| crystal | space group | measured | method | volume by the RPA [Å³ per atom] |
|---|---|---|---|---|
| NaCaBe2(BO3)2F | Cc | volume 10.10 Å³/atom (293 K, diffraction) | the RPA on the volume (on PBEsol's orbitals) | 10.16 |
| ThRu2Si2 | I4/mmm | - | the RPA on the volume (on r2SCAN's orbitals) | 17.17 |
| Tl2RaGeTe4 | I-42m, #121 | - | the RPA on the volume (on r2SCAN's orbitals) | 35.57 |
| cesium silver iodide CsAgI2 | Cmcm, #63 | - | the RPA on the volume (on r2SCAN's orbitals) | 39.94 |